Computed values

r²SCAN+U run on Cu2FeTi3(PO4)6 in P1 finished: magnetization M = 0.1 Bohr magnetons per atom
HSE06 run on PbFe2O4 in P21, No. 4 finished: magnetization M = 0.0 Bohr magnetons per atom
PBEsol run on V2AlO6 in C2/m finished: magnetization M = 0.1 Bohr magnetons per atom
r2SCAN run on C49 HfSi2 in Cmcm finished: magnetization M = 0.0 Bohr magnetons per atom
r2SCAN run on ordered Mg0.25Zn0.75O in Pmn21, No. 31 finished: magnetization M = 0.0 Bohr magnetons per atom
r²SCAN+rVV10 run on ganomalite-type Ca2Pb3Si3O11 finished: magnetization M = 0.0 Bohr magnetons per atom
r²SCAN+U+rVV10 run on TiV2O4 in Fd-3m, No. 227 finished: magnetization M = 0.0 Bohr magnetons per atom
r2SCAN run on Ca2AlCrO5 in Ima2, No. 46 finished: magnetization M = 0.0 Bohr magnetons per atom
r2SCAN run on Gd2VO4(AsO4) in I-4m2 finished: magnetization M = 0.0 Bohr magnetons per atom
r2SCAN run on AlB in R3m, No. 160 finished: magnetization M = 0.0 Bohr magnetons per atom
r2SCAN run on PuHfO3 in Pnma, No. 62 finished: magnetization M = 0.0 Bohr magnetons per atom
mBEEF run on ZrVSi2O7 in C2, No. 5, spins alternating (001) planes finished: magnetization M = 0.0 Bohr magnetons per atom
r2SCAN run on Na3SbO3 in I-43m, No. 217 finished: magnetization M = 0.0 Bohr magnetons per atom
r2SCAN run on Mn2Co3Si in P-3m1, No. 164 finished: magnetization M = 1.5 Bohr magnetons per atom
r²SCAN+rVV10 run on Rb2KUSe4 in P2/m, No. 10 finished: magnetization M = 0.0 Bohr magnetons per atom
LDA run on CrSiTe3 in R-3, No. 148, +1.6% uniaxial strain along [1-100] finished: magnetization M = 0.6 Bohr magnetons per atom; vs expt.: unstrained CrSiTe3 (R-3): saturation moment per atom 0.56 μB (single crystal, 2 K, vibrating sample magnetometry)
r2SCAN run on YbIrSb in Pnma finished: magnetization M = 0.1 Bohr magnetons per atom
r2SCAN run on Mg2AgAl in Fm-3m, No. 225 finished: magnetization M = 0.0 Bohr magnetons per atom
r2SCAN run on TiCo5 in F-43m, +1.5% biaxial strain in the (001) plane (remark: doubtful) finished: magnetization M = 1.3 Bohr magnetons per atom
r²SCAN+U run on NaLi2NpO4 in I-4m2, No. 119 finished: magnetization M = 0.0 Bohr magnetons per atom
optB88-vdW run on Co2FeAl in Fm-3m, +0.75% uniaxial strain along [111] finished: magnetization M = 1.2 Bohr magnetons per atom; vs expt.: unstrained Co2FeAl (Fm-3m): saturation moment per atom 1.38 μB
vdW-DF2 run on WCo2Ni in I4/mmm, No. 139, at 5 GPa finished: magnetization M = 0.0 Bohr magnetons per atom
r2SCAN run on ordered Zr0.5Ti0.5Ga in P4/mmm, No. 123 finished: magnetization M = 0.0 Bohr magnetons per atom
mBEEF run on Hf4Fe3Co in Pmmm, No. 47 finished: magnetization M = 0.2 Bohr magnetons per atom